## cubic BaF₂, +1.5% uniaxial strain along [110]
DFT (PBE) results
calculated band gap: 6.7 eV
expt.: unstrained BaF2 (Fm-3m): band gap 10.6 eV (probably a direct gap, at 298 K, by two-photon absorption)

## tetragonal Lu₅IrSb₂ (I4/mcm)
DFT (r2SCAN) results
formation energy: -1.0 eV/atom

## cubic NaMgH₃
DFT (r2SCAN) results
density: 1.49 g/cm³
energy above competing phases: 18 meV/atom
cohesive energy: 2.24 eV/atom

## tetragonal MgCN₂ (I4̄m2)
DFT (r2SCAN) results
net magnetic moment: 0.0 μB/atom

## layered LiCrO₂ (R3̄m), transition: Néel
r²SCAN fit to orders results
Curie-Weiss temperature by the fit to orders: -406 K
expt.: Curie-Weiss temperature -600 K (ordered NaCl type)

## LuNi₂ Laves phase
revPBE results
density of states within about 0.2 eV of the Fermi level: 0.709 states/eV per atom

## NiAsTe (P213)
r²SCAN+rVV10 results
formation energy: -0.2 eV/atom

## SrSbSeF (C2/m), wavelength: 1042, thickness: 10
DFT (r2SCAN) results
reflectance at 1042 nm: 61 %
plasmonic quality −ε1/ε2 at 1042 nm: 0.13
lightness L*: 68
redness a*: 18
yellowness b*: 10
chroma C*: 21

## RuSb2Te (Immm)
DFT (r2SCAN) results
bulk modulus: 95 GPa

## Li2ZnS2 (P3m1)
derived from our DFT code (r²SCAN) and from AFQMC on cohesion (with the RPA's size correction) results
cohesive energy by AFQMC per volume: 0.208 eV/Å³

## rhombohedral Li₄NCl (R3̄m)
DFT (r2SCAN) results
net magnetic moment: 0.0 μB/atom

## tetragonal WSi₂C₃ (I4̄m2)
DFT (PBEsol) results
bulk modulus: 226 GPa

## hexagonal FeRu₂Be₃ (P6₃/mmc)
DFT (r2SCAN) results
density: 7.77 g/cm³
cohesive energy: 4.95 eV/atom
states at Fermi level: 0.83 per eV per atom

## orthorhombic ZnCrMoS₄ (Imm2)
DFT (r2SCAN) results
largest atomic moment: 2.77 μB
magnetisation: 0.00 T
lead of parallel spins over the best other order: -106 meV per magnetic atom

## tetragonal CsSb (I4/mmm)
r²SCAN+rVV10 results
formation energy: -0.6 eV/atom

## trigonal TiWC (P3m1)
DFT (PBE) results
formation energy: -0.5 eV/atom

## rhombohedral MnThBr₆ (R3)
DFT (r2SCAN) results
formation energy: -1.7 eV/atom

## MgBeF4 (I-4)
DFT (r2SCAN) results
static dielectric constant: 3

## UNi4Al (Cmmm)
DFT (r2SCAN) results
largest atomic moment: 1.81 μB
magnetisation: 0.00 T
size of the spin polarisation at Fermi level: 0.0 %
lead of parallel spins over the best other order: -21 meV per magnetic atom

## CuMn4Ti3O12 (P1)
DFT (r2SCAN) results
formation energy: -2.5 eV/atom

## trigonal Cd₃MgS₃Se (P3m1)
DFT (PBEsol) results
calculated smallest direct gap: 0.996 eV

## rhombohedral Pb₂LuSbO₆ (R3̄)
hybrid DFT (HSE06) results
calculated least direct gap: 4.01 eV

## monoclinic Na₂Mo₂O₇ (P2₁)
r²SCAN+rVV10 results
formation energy: -2.2 eV/atom
expt.: Na2Mo2O7 (Cmce): formation enthalpy -2245.1 kJ/mol (298 K)

## rock-salt TiC (Fm3̄m), +1.6% biaxial strain in the (110) plane
DFT (r2SCAN) results
lowest optical phonon at the zone centre (negative if imaginary): 468.5 cm⁻¹

## orthorhombic Lu₃Ni₃Pb₂ (Cmcm), wavelength: 633, thickness: 10
r²SCAN+rVV10 results
least plasma energy over polarisations: 1.82 eV
ratio of the second-greatest to the greatest of the three principal plasma energies: 0.78
reflectance at 633 nm: 59 %
plasmonic quality −ε1/ε2 at 633 nm: 0.30
lightness L*: 79
redness a*: 1

## orthorhombic HfCoSi (Pnma)
PBEsol+DMFT at 600 K with a fixed double counting results
magnetic ions' share of the states at the poorer edge of the gap by DMFT, taken as 0 if there is no gap or a wide band sets it: 0.0 %
mean lasting moment of the Co atoms by DMFT: 0.2 μB

## orthorhombic TaNbN₂ (Imm2)
DFT (r2SCAN) results
density: 11.58 g/cm³
energy above competing phases: 33 meV/atom
cohesive energy: 7.30 eV/atom

## rock-salt SnTe (Fm3̄m)
DFT (PBE) results
density: 6.21 g/cm³
energy above competing phases: -137 meV/atom
cohesive energy: 3.08 eV/atom
expt.: density 6.45 g/cm³ (cubic), cohesive energy 568 kJ/mol (heats of formation)

## hexagonal NbMoRuC (P6̄m2)
PET-MAD-S 1.6 (machine-learned potential) results
lowest optical phonon at the zone centre (negative if imaginary): 52.84 cm⁻¹

## tetragonal RbAg₂AsS₄ (I4̄2m)
DFT (r2SCAN) results
volume: 24 Å³/atom

## Cd-doped (10^18.43 cm⁻³) GaAs alloyed with 50% GaSb and grown at 500 °C with an anion share of 0.3
VASP (PBEsol with hybrid band edges) results
log10 of the holes per cm³: 18.43
log10 of the compensating charge per cm³: 12.5
log10 of the solubility per cm³: 18.23
supersaturation: 0.0627 eV

## monoclinic YAu₈In (Pm)
DFT (PBE) results
net magnetic moment: 0.0 μB/atom